Calculated properties

| Crystal | Symmetry | Theory | R2SCAN gap without the coupling [eV] | experiment |
|---|---|---|---|---|
| La2AuGaSe5 | Cmc2_1 | DFT (r2SCAN) | 0.69 | - |
| Mg2PdO4 | Cmmm | DFT (r2SCAN) | 1.99 | - |
| KAgSn2Br6 | P1 | DFT (r2SCAN) | 2.79 | - |
| C14H13ClN2PdS | P-1 | DFT (r2SCAN) | 1.63 | - |
| ScPaS4 | C2/m | DFT (r2SCAN) | 1.49 | - |
| BiRhO3 | C2/m | DFT (r2SCAN) | 0.47 | BiRhO3 (Pnma): band gap 1.3 eV (powder, diffuse reflectance) |
| LiNbO3-type PbZnO3 | R3c | DFT (r2SCAN) | 0.22 | - |
| scandium oxychloride | Pmmn | DFT (r2SCAN) | 4.78 | - |
| ordered AgTe0.5S1.5 | Cc | DFT (r2SCAN) | 1.58 | - |
| CaLaAgS3 | Cmcm | DFT (r2SCAN) | 2.16 | - |
| C5H5N3O4 | P2_1/c | DFT (r2SCAN) | 3.08 | - |
| lutetium oxysulfide | P-3m1 | DFT (r2SCAN) | 3.48 | band gap 4.48 eV (powder, diffuse reflectance) |
| barylite-2O BaBe2Si2O7 | - | DFT (r2SCAN) | 6.58 | - |
| K2NiAs2 | Cmcm | DFT (r2SCAN) | 0.35 | - |
| SrAsSe3 | P2_1/c | DFT (r2SCAN) | 1.81 | - |
| thallium trifluoride | Pnma | DFT (r2SCAN) | 1.98 | - |